{"formula": "Sr2TiMoO6", "sg": "C2/m", "xc": "HSE06 hybrid DFT", "computed VBM–CBM gap [eV]": 0.53}
{"formula": "perovskite CaIrO3", "xc": "HSE06 hybrid DFT", "computed VBM–CBM gap [eV]": 0.33, "experiment": "CaIrO3 (post-perovskite, Cmcm): band gap 0.34 eV (resistivity)"}
{"formula": "Mg2Al3Ge", "sg": "R-3m", "xc": "r2SCAN meta-GGA", "computed VBM–CBM gap [eV]": 0.00}
{"formula": "rhombohedral Al4C3", "xc": "HSE06 hybrid DFT", "computed VBM–CBM gap [eV]": 2.13, "experiment": "band gap 2.0 eV (approximate value)"}
{"formula": "Ca3Ga2O6", "sg": "I4/mmm", "case": "uniaxial [100] strain of -2%", "xc": "GGA-PBEsol", "computed VBM–CBM gap [eV]": 1.63}
{"formula": "CuAu2F8", "sg": "P21/c", "xc": "HSE06 hybrid DFT", "computed VBM–CBM gap [eV]": 3.80}
{"formula": "Ba2ZnSO6", "sg": "R-3m", "xc": "HSE06 hybrid DFT", "computed VBM–CBM gap [eV]": 3.57}
{"formula": "NaPbLaBr6", "sg": "P-31c", "xc": "HSE06 hybrid DFT", "computed VBM–CBM gap [eV]": 4.22}
{"formula": "monoclinic Ba2TiO4", "xc": "r²SCAN0", "computed VBM–CBM gap [eV]": 6.86}
{"formula": "V4CoIr3", "sg": "I4/mmm", "xc": "r2SCAN meta-GGA", "computed VBM–CBM gap [eV]": 0.00}
{"formula": "VIn17Al18P36", "sg": "Pm", "xc": "GGA-PBEsol", "computed VBM–CBM gap [eV]": 0.47}
{"formula": "Y5ScIn6", "sg": "Immm", "xc": "r2SCAN meta-GGA", "computed VBM–CBM gap [eV]": 0.00}